First-principles data

Task: estimate the r2SCAN+D3 result for vanadium(III) chloride in R-3.
Answer: volume 23.1 Å³ per atom
When it is measured, the volume is 22.62 Å³/atom (diffraction).

Task: estimate the MACE-MPA-0 (machine-learned potential) result for LuZrTi2P2 in I4mm (+0.75% biaxial strain in the (001) plane).
Answer: volume 17.4 Å³ per atom